Computed values

When cubic CdS (F-43m) is calculated with hybrid DFT (HSE06), the calculated E_g is 1.90 eV. Experimentally, CdS (F-43m) has a band gap of 2.5 eV. When WHfO5 (C2/m) (Cm order with 71% unlike pairs) is calculated with hybrid DFT (HSE06), the calculated E_g is 3.29 eV. When GaSb3Se4Te2 (R3m) (+0.8% biaxial strain in the (0001) plane) is calculated with HISS, the calculated E_g is 0.30 eV. We ran hybrid DFT (HSE06) on Ga3Sr3N5 (C2/c) and found that its calculated E_g is 2.45 eV. We ran r2SCAN+rVV10 on NpMgTl2S4 (P2/m) and found that its calculated E_g is 0.96 eV. We ran r2SCAN+rVV10 on La2CaP2 (P4/mbm) and found that its calculated E_g is 0.00 eV. We ran hybrid DFT (HSE06) on ReCrLaO6 (P-31c) and found that its calculated E_g is 1.48 eV. When BiMn2Y5 (I4/mcm) is calculated with DFT (r2SCAN), the calculated E_g is 0.00 eV. When GaBNSb (Cmm2) (on the lattice of GaBNAs) is calculated with DFT (LDA), the calculated E_g is 0.00 eV. We ran HSE06+D3(BJ) on AsP (C2/m) and found that its calculated E_g is 0.00 eV. When AsP (alloy, Cmce) is measured, the band gap is 0.23 eV (FTIR absorption). When AlCsGeSe3 (Cmcm) is calculated with hybrid DFT (HSE06), the calculated E_g is 1.29 eV. When ZnCdCuF6 (P-31c) is calculated with hybrid DFT (HSE06), the calculated E_g is 4.39 eV. We ran hybrid DFT (HSE06) on ordered Hg0.5Zn0.5Te (Pmn2_1) and found that its calculated E_g is 0.94 eV. When PbAgNd (P6_3mc) is calculated with hybrid DFT (HSE06) (remark: 4f levels left out), the calculated E_g is 0.00 eV. We ran hybrid DFT (HSE06) on OsOI2Cl (C2/m) and found that its calculated E_g is 0.00 eV. We ran hybrid DFT (HSE06) on MgBa3Si2O8 (C2/c) and found that its calculated E_g is 6.57 eV. We ran HISS on SnC7 (P-43m) and found that its calculated E_g is 3.03 eV. We ran DFT (PBEsol) on ZnS (P3m1) (-1.6% biaxial strain in the (11-20) plane) and found that its calculated E_g is 2.12 eV. In the lab, unstrained ZnS (phase not stated) shows a band gap of 3.68 eV (bulk, approximate value). When TaNaF6 (P4_2/mcm) is calculated with hybrid DFT (HSE06), the calculated E_g is 8.49 eV. When SrN6 (P2_1/m) is calculated with revM11, the calculated E_g is 10.35 eV. We ran PBEsol+DMFT on MoNaCsCl6 (P312) (+1.2% biaxial strain in the (0001) plane) and found that its calculated E_g is 0.00 eV. When Fr2O2 (Immm) is calculated with hybrid DFT (HSE06), the calculated E_g is 2.54 eV. We ran DFT (r2SCAN) on CuCa2BaF8 (P-1) and found that its calculated E_g is 2.56 eV. We ran DFT (PBEsol) on InPt5 (P-62m) (-0.8% biaxial strain in the (0001) plane) and found that its calculated E_g is 0.00 eV.